[r2SCAN+rVV10] triclinic C10H8Cl2N2OSV [#2]: ⟨q_Bader⟩(Cl) = -0.67 e
[r2SCAN] triclinic Al2CaN6Si2Sr [#1] (remark: signs depend on the cell's orientation): piezoelectric tensor component e31 = 0.19 C/m2, piezoelectric tensor component e32 = -0.39 C/m2, piezoelectric tensor component e33 = -0.61 C/m2, piezoelectric tensor component e34 = 0.01 C/m2, piezoelectric tensor component e35 = -0.35 C/m2, piezoelectric tensor component e36 = 0.30 C/m2
[vdW-DF2] Ni5Ge2 [Cccm], neutral Ge vacancy, 28-atom cell, Ni-rich (remark: doubtful: it includes the strain energy of another functional's geometry): formation enthalpy = 0.40 eV
[r2SCAN+rVV10] orthorhombic Br3Sm [#63]: closest Sm–Br contact distance = 2.87 Å
[SevenNet-l3i5 (machine-learned potential)] tetragonal BaRb2Sb2Sr [#115]: bulk modulus B0 = 16 GPa
[r2SCAN] KH2PO4 [P2/c]: atomic volume = 12.7 A^3/atom; vs experiment: KH2PO4 (Fdd2): volume = 11.85 Å³/atom (diffraction)
[r2SCAN] rhombohedral AuGa4Pd3 [#146], (3-1-21)-oriented surface: surface energy σ = 1.08 J/m^2
[r2SCAN] orthorhombic RhS3Y4 [#65]: Y 4d orbital occupancy per atom = 2.0, Rh 4d orbital occupancy per atom = 8.5, barycentre of the filled part of the Rh 4d band referenced to the Fermi energy = -2.57 eV, S 3p orbital occupancy per atom = 4.7, barycentre of the filled part of the S 3p band referenced to the Fermi energy = -5.07 eV
[r2SCAN] tetragonal CoRuSi2Y [#119]: Y 4d orbital occupancy per atom = 2.1, barycentre of the filled part of the Y 4d band referenced to the Fermi energy = -2.83 eV, Co 3d orbital occupancy per atom = 8.0, barycentre of the filled part of the Co 3d band referenced to the Fermi energy = -1.74 eV, Ru 4d orbital occupancy per atom = 7.6, barycentre of the filled part of the Ru 4d band referenced to the Fermi energy = -2.85 eV
[r2SCAN] orthorhombic BaCaGa4O8 [#44], at 5 GPa: lowest zone-center optical phonon frequency (negative if imaginary) = 93.83 cm-1, relative permittivity εr (electronic contribution, averaged over directions) = 3.353, polarization-averaged long-wavelength refractive index = 1.831
[r2SCAN+rVV10] Sb0.24Te0.26S0.5 glass (remark: a learned potential made the glass): harmonic lattice specific heat CV at 500 K = 0.310 J g⁻¹ K⁻¹, harmonic lattice specific heat CV at 600 K = 0.313 J g⁻¹ K⁻¹
[HSE06 with spin–orbit coupling] dolomite-type SrSn(BO3)2 [R-3], holes: thermopower at 900 K for a doping level of 1e+18 cm⁻³ = 866 uV/K, thermopower at 900 K for a doping level of 1e+19 cm⁻³ = 667 uV/K, thermopower at 900 K for a doping level of 1e+20 cm⁻³ = 469 uV/K, thermopower at 900 K for a doping level of 1e+21 cm⁻³ = 272 uV/K